Y2Co3Rh [#166]
functional: PBEsol+DMFT
remark: not the ground state
Sommerfeld coefficient γ: 22.890 mJ/(mol K²)

AgHgBeInTe4 [#82]
functional: a learned potential, harmonic, at constant volume, on a structure that the potential relaxed and DFT didn't
constant-volume heat capacity C_V at 298 K (MLIP, harmonic approximation): 188.0 J/(mol K)

Cu3Ni4NbO12 [#8]
functional: r2SCAN+U
energy above the convex hull: 153 meV/atom
density of states at the Fermi level: 0.18 per eV per atom
γ_bare: 8.6 mJ/(mol K²)
calculated density: 6.32 g/cm3

FeSbO4 [#65]
functional: r2SCAN+U
vib. entropy (50 K): 3.6 J/(mol K)
vib. entropy (100 K): 19.2 J/(mol K)
vib. entropy (200 K): 60.6 J/(mol K)
vib. entropy (298 K): 99.0 J/(mol K)
vib. entropy (600 K): 187.2 J/(mol K)
vib. entropy (1000 K): 259.2 J/(mol K)

Hf5Ir6Zn [Immm]
functional: r²SCAN
energy above the convex hull: 50 meV/atom
crystal binding energy relative to isolated atoms: 7.25 eV/atom
density of states at the Fermi level: 0.42 per eV per atom
γ_bare: 12.0 mJ/(mol K²)
calculated density: 17.42 g/cm3
ΔE_f with SOC: -0.916 eV/atom

HfNi4 [P4/mmm]
functional: r²SCAN
energy above the convex hull: 45 meV/atom
crystal binding energy relative to isolated atoms: 5.35 eV/atom
density of states at the Fermi level: 0.46 per eV per atom
γ_bare: 5.35 mJ/(mol K²)
calculated density: 11.25 g/cm3
ΔE_f with SOC: -0.362 eV/atom

CoNiPt [#44]
functional: r²SCAN
energy above the convex hull: 25 meV/atom
crystal binding energy relative to isolated atoms: 5.12 eV/atom
density of states at the Fermi level: 0.69 per eV per atom
γ_bare: 4.89 mJ/(mol K²)
calculated density: 13.96 g/cm3
ΔE_f with SOC: -0.092 eV/atom

amorphous La2O3
functional: r2SCAN+rVV10
remark: a learned potential made the glass
S_vib at room temperature: 3.33 k_B per atom
zero-point vibrational energy: 45.8 meV/atom

Ag2HfSn [P4/mmm]
functional: r²SCAN
energy above the convex hull: 106 meV/atom
crystal binding energy relative to isolated atoms: 3.93 eV/atom
density of states at the Fermi level: 0.37 per eV per atom
γ_bare: 3.48 mJ/(mol K²)
calculated density: 10.82 g/cm3
ΔE_f with SOC: -0.090 eV/atom

MgNH [#175]
functional: r²SCAN
vib. entropy (50 K): 1.8 J/(mol K)
vib. entropy (100 K): 7.5 J/(mol K)
vib. entropy (200 K): 23.4 J/(mol K)
vib. entropy (298 K): 39.3 J/(mol K)
vib. entropy (600 K): 77.1 J/(mol K)
vib. entropy (1000 K): 109.5 J/(mol K)

Ba3Cu2Ge4 [#12]
functional: r²SCAN
energy above the convex hull: 29 meV/atom
crystal binding energy relative to isolated atoms: 3.80 eV/atom
density of states at the Fermi level: 0.65 per eV per atom
γ_bare: 13.77 mJ/(mol K²)
calculated density: 5.76 g/cm3

NiFeTe [#164]
functional: r2SCAN+rVV10
energy above the convex hull: 28 meV/atom
crystal binding energy relative to isolated atoms: 4.25 eV/atom
density of states at the Fermi level: 0.53 per eV per atom
γ_bare: 3.72 mJ/(mol K²)
calculated density: 7.54 g/cm3
ΔE_f with SOC: -0.128 eV/atom

Ni8Ga2B [#71]
functional: r²SCAN
energy above the convex hull: 103 meV/atom
crystal binding energy relative to isolated atoms: 4.65 eV/atom
density of states at the Fermi level: 0.59 per eV per atom
γ_bare: 15.3 mJ/(mol K²)
calculated density: 8.75 g/cm3

MgCu4Sn-type MgLaNi4
functional: PBEsol+DMFT
Sommerfeld coefficient γ: 18.690 mJ/(mol K²)
experimental value: Sommerfeld coefficient = 19.02 mJ/(mol K²) (with a slight excess of Mg, by thermal relaxation calorimetry, on a single crystal)

Y3O4Cl [Cmcm]
functional: r²SCAN
vib. entropy (50 K): 16.0 J/(mol K)
vib. entropy (100 K): 53.6 J/(mol K)
vib. entropy (200 K): 127.2 J/(mol K)
vib. entropy (298 K): 188.0 J/(mol K)
vib. entropy (600 K): 312.8 J/(mol K)
vib. entropy (1000 K): 411.2 J/(mol K)

ZrNb3Se8 [#166], on the lattice of ZrTi3Se8
functional: PBEsol+DMFT
Sommerfeld coefficient γ: 16.81 mJ/(mol K²)